In experiments on MnPd (P4/mmm), the volume is 14.84 Å³/atom (diffraction). When CuAu-I-type MnPd is calculated with r2SCAN, the zero point swelling is 0.47 % of volume, the volume at 300 K is 14.88 Å³/atom, the density at 300 K is 9.00 g/cm³, the static bulk modulus is 141 GPa, the bulk modulus at 0 K is 138 GPa and the bulk modulus at 300 K is 133 GPa.